First-principles data

Crystal; Space group; System; Method; Driving force to decompose in water at pH 7 and 0 V [eV per atom]; Share of its atoms other than O and H that dissolve or leave as gas at pH 7 and 0 V [%]; Volume of the solids with oxygen that it turns into at pH 7 and 0 V, over its own
intermetallic Li7Pt2Ag9Sn6; P3m1, No. 156; pH: 7; a Pourbaix diagram (r2SCAN, with tabulated energies of ions and oxides); 0.73; 29; 0.3